Calculated properties

Formula & Space group & Case & measured & Method & Aggregate compressional wave velocity V$_P$ [km s⁻¹] & S-wave velocity of the polycrystalline material [km s⁻¹] & Θ$_D$ (elastic) [K] \\
\hline
Cs3RbH4 & Pm-3m & - & - & DFT (PBEsol) & 2.486 & 1.509 & 160.3 \\
L12 Al$_3$Hf & - & - & - & PET-OMAD-S (machine-learned potential) & 5.093 & 2.680 & 349.1 \\
cubic F$_2$Sr & - & at a pressure of 3 GPa & F2Sr (fluorite, Fm-3m) at ambient pressure: longitudinal speed of sound 5.435 km/s, transverse speed of sound 2.856 km/s (295 K, Hill average of single-crystal constants, ultrasonic pulse), Debye temperature 372.8 K (300 K, from elastic constants, Hill average of single-crystal constants, ultrasonic pulse) & PET-OMAD-S (machine-learned potential) & 5.387 & 2.850 & 381.9 \\
Fe & Fm$\bar{3}$m & - & Fe (Im-3m): longitudinal speed of sound 5950 m/s (293 K); Fe (bcc, Im-3m): transverse speed of sound 3.236 km/s (polycrystal); Fe (phase not stated): Debye temperature 470 K (low temperature limit) & PET-OMAD-S (machine-learned potential) & 7.743 & 4.584 & 705.0 \\
C & P43212 & - & C (Fd-3m): transverse speed of sound 12.35 km/s (295 K, Voigt-Reuss-Hill average of measured elastic constants); C (diamond, Fd-3m): longitudinal speed of sound 18000 m/s, Debye temperature 2230 K & non-SCC DFTB (tight binding) & 16.80 & 11.36 & 2063 \\
galena (PbS) & Fm-3m & - & longitudinal speed of sound 3.65 km/s (from the elastic moduli and density), transverse speed of sound 1840 m/s (cubic, 298 K), Debye temperature 227 K (cubic, single crystal) & PET-OMAD-S (machine-learned potential) & 3.354 & 1.808 & 203.5 \\
fcc Ti & - & - & Ti (P63/mmc): transverse speed of sound 3.12 km/s (at room temperature), Debye temperature 420 K (compiled low-temperature limit); Ti (phase not stated): longitudinal speed of sound 6070 m/s (polycrystal, 293 K, isotropic, unbounded solid) & EAM (force field) & 5.711 & 2.777 & 354.9 \\
LuS & Fm$\bar{3}$m & using the LaS cell parameters & - & MACE-MPA-0 (machine-learned potential) & 2.524 & 1.362 & 154.0 \\
Hf$_3$N$_4$Si & Pm$\bar{3}$m & - & - & PET-OMat-S (machine-learned potential) & 5.552 & 2.882 & 425.1 \\
B$_6$TiV$_2$ & R$\bar{3}$m & - & - & DFT (PBEsol) & 11.26 & 7.229 & 1188 \\
Mg$_3$O$_4$Zn & Pm$\bar{3}$m & (001) biaxial strain, ε = -1% & - & DFT (PBEsol) & 8.528 & 5.044 & 789.9 \\
Ge$_2$HfSi$_2$Ti & F222 & - & - & DFT (r2SCAN) & 5.992 & 3.689 & 481.8 \\
ZrTi3C4 & Pm-3m & - & - & DFT (PBEsol) & 9.492 & 5.758 & 859.9 \\
rock-salt BaS & Fm-3m & - & - & PET-OMAD-S (machine-learned potential) & 4.170 & 2.327 & 243.1 \\